DFT results

Task: estimate the r2SCAN result for CaV2B6 (space group Immm).
Answer: field gradient Vzz (Ca) -1.69 ×10²¹ V/m², field gradient's asymmetry (Ca) 0.18, quadrupole coupling size (Ca) 1.66 MHz, highest NQR line (Ca) 0.355 MHz, field gradient Vzz (V) 1.63 ×10²¹ V/m² and field gradient's asymmetry (V) 0.86

Task: estimate the r2SCAN result for Na2Si2O3Se2 (space group P321).
Answer: calculated band gap 3.81 eV

Q: What does r2SCAN give for tetragonal V2O(PO4)?
A: The magnetisation is 0.65 T and the spin polarisation at Fermi level is 100 %.
In experiments on VP0.5O2.5 (alloy, C2/c), the saturation moment per atom is 0.0775 μB (2 K, magnetisation).

Q: What does r2SCAN give for brownmillerite Ca2MnAlO5?
A: The magnetisation is 0.43 T and the spin polarisation at Fermi level is 100 %.

Q: What does r²SCAN+rVV10 give for CuC4N2H4Cl2 (space group C2/m) (temp. 300 K)?
A: The frequency below which heat is carried (50%) is 60 cm-1 and the frequency below which heat is carried (90%) is 227 cm-1.

Task: estimate the HSE06+SOC result for holes in ordered CuIn0.5Al0.5S2 (space group I-4).
Answer: highest power factor over relaxation time (300 K) 22 ×10¹⁰ W/(m K² s), highest power factor over relaxation time (600 K) 52 ×10¹⁰ W/(m K² s) and highest power factor over relaxation time (900 K) 71 ×10¹⁰ W/(m K² s)

Task: estimate the HSE06+D3 result for ordered CaHg2.5Cd2.5O6HCl (space group R3m).
Answer: formation energy -1.15 eV per atom

Task: estimate the r2SCAN result for Mn2TeSe2 (space group Immm).
Answer: mean Bader basin volume (Mn) 11.8 Å³, mean Bader basin volume (Te) 37.1 Å³ and mean Bader basin volume (Se) 28.7 Å³

Q: What does r²SCAN+rVV10 with HSE06 band edges give for a vacancy on the selenium sublattice in ordered ZnTe0.5Se0.5 (space group Cm) (lattice site 2a (0.93 0 0.29), growth environment most favourable for its incorporation)?
A: The formation energy with Fermi level at valence band top (charge +2) is 0.54 eV, the formation energy with Fermi level at valence band top (charge +1) is 1.84 eV, the formation energy with Fermi level at valence band top (charge 0) is 2.16 eV, the formation energy with Fermi level at valence band top (charge -1) is 3.74 eV, the formation energy with Fermi level at valence band top (charge -2) is 5.11 eV and the formation energy with Fermi level at valence band top (charge -3) is 7.86 eV.

Q: What does LDA+SOC give for IrRhCdPb (space group F-43m) (same cell size and shape as IrRhCdGa) (remark: without LO-TO splitting)?
A: The highest zone-center phonon is 228 cm⁻¹.

Q: What does r²SCAN+rVV10 give for the VTe2/single-layer ZrS3 junction?
A: The unrelaxed work of separation is 0.281 J/m², the spacing is 3.55 Å, the work function of the contact is 4.85 eV and the change of vacuum level on adding the sheet is 0.0830 eV.

Q: What does r²SCAN+U+rVV10 give for VO(SeO3)·H2O (space group P-1)?
A: The bulk over shear modulus is 1.64, the longitudinal sound speed is 4.93 km/s, the transverse sound speed is 2.86 km/s, the mean sound speed is 3.17 km/s, the Debye temperature is 429 K and the minimum lattice thermal conductivity is 1.2 W/(m K).

Task: estimate the r2SCAN result for SrPdGa (space group Pnma).
Answer: absorption of a small sphere in water (400 to 700 nm) 27 μm²/μm³ and absorption of a small sphere in water (700 to 1350 nm) 6.5 μm²/μm³

Task: estimate the PBEsol result for NaPuCO5 (space group P63/mmc).
Answer: volume 12.7 Å³ per atom

Q: What does r2SCAN give for SrCu4P2 (space group R-3m)?
A: The density is 6.129 g/cm³, the mean distance to the nearest neighbour is 2.449 Å, the lattice constant a is 4.032 Å, the lattice constant c is 23.31 Å and the mean distance from the P site to its 10 nearest neighbours is 2.673 Å.

Task: estimate the LDA result for CdHgMg4S6 (space group P3m1).
Answer: electron effective mass 0.20 electron masses

Task: estimate the r2SCAN result for BaCa4Zn (space group P4/mmm).
Answer: nearest neighbours (Ca–Zn) 3.22 Å, nearest neighbours (Ca–Ca) 3.47 Å and nearest neighbours (Ba–Ba) 3.84 Å

Task: estimate the HSE06 result for RuOF2 (space group P6/mmm).
Answer: calculated least direct gap 2.32 eV

Q: What does r²SCAN+U give for Tl2InUI6 (space group R3)?
A: The magnetisation is 0.072 T.

Q: What does r2SCAN give for PtAu4 (space group I4/m)?
A: The bulk modulus is 175 GPa.

Task: estimate the r2SCAN result for Li4TaNb3O12 (space group R3).
Answer: electrons per atom (filled shells, Ta 5d) 2.3, band centre from the valence band top (filled shells, Ta 5d) -3.28 eV, electrons per atom (filled shells, Nb 4d) 2.5, band centre from the valence band top (filled shells, Nb 4d) -3.33 eV, electrons per atom (filled shells, O 2p) 4.9 and band centre from the valence band top (filled shells, O 2p) -1.88 eV

Task: estimate the r2SCAN result for Ba6Ga5O (space group R-3c).
Answer: vibrational free energy (50 K) 17 meV/atom, vibrational free energy (100 K) 10 meV/atom, vibrational free energy (200 K) -21 meV/atom, vibrational free energy (298 K) -63 meV/atom, vibrational free energy (600 K) -236 meV/atom and vibrational free energy (1000 K) -526 meV/atom

Q: What does r²SCAN+U give for CdNpMoO6 (space group P4_2nm)?
A: The formation energy is -2.25 eV per atom.

Q: What does r2SCAN give for MgZrCoIn (space group F-43m) (same cell size and shape as MgZrIrIn)?
A: The elastic constant C44 is 53.46 GPa, the hole mass (harmonic mean over directions) is 1.062 m_e, the shear modulus (Hill average) is 39.69 GPa, the Young's modulus (Hill average) is 1.32 GPa and the Poisson's ratio (Hill average) is -0.983.

Task: estimate the r²SCAN+rVV10 result for La6P5Se (space group C2/m).
Answer: elastic constant (C11) 138 GPa, elastic constant (C12) 41.7 GPa, elastic constant (C13) 55.8 GPa, elastic constant (C22) 139 GPa, elastic constant (C23) 55.8 GPa and elastic constant (C33) 124 GPa

Task: estimate the r²SCAN+rVV10 result for BaZnSnSb2 (space group Cmc2_1).
Answer: volume 31.1 Å³ per atom

Q: What does HSE06+SOC give for the AlSb/Hg0.0625Mg0.9375Se0.8125Te0.1875 interface grown on InAs(110) (remark: this method failed a lab check: barrier for electrons)?
A: The electron barrier from the first layer into the second is -0.468 eV.

Q: What does r2SCAN give for NdGeSi (space group Imma)?
A: The field gradient Vzz (Ge) is -10.2 ×10²¹ V/m², the field gradient's asymmetry (Ge) is 0.49, the quadrupole coupling size (Ge) is 48.5 MHz, the highest NQR line (Ge) is 7.92 MHz, the field gradient Vzz (Si) is -2.36 ×10²¹ V/m² and the field gradient's asymmetry (Si) is 0.14.

Q: What does PBEsol give for Hf3VNi4 (space group P4/mmm)?
A: The Poisson's ratio (Hill average) is 0.393, the longitudinal speed of sound in a polycrystal is 4.335 km/s, the transverse speed of sound in a polycrystal is 1.822 km/s and the elastic Debye temperature is 251.2 K.

Q: What does r2SCAN give for Bi2In4S9 (space group P-3c1)?
A: The thermal expansion at 300 K (a) is 8.5 ppm/K, the thermal expansion at 300 K (b) is 8.5 ppm/K and the thermal expansion at 300 K (c) is 13.4 ppm/K.

Task: estimate the r2SCAN result for NaAg2YF6 (space group C2/m).
Answer: field gradient Vzz (Y) -2.23 ×10²¹ V/m² and field gradient's asymmetry (Y) 0.45

Task: estimate the r²SCAN with HSE06 band edges result for a vacancy on the indium sublattice in wolframite InTaO4 (space group P2/c) (remark: further charges may be stable).
Answer: unpaired electrons (charge +2) 1, unpaired electrons (charge +1) 2 and unpaired electrons (charge -3) 0.00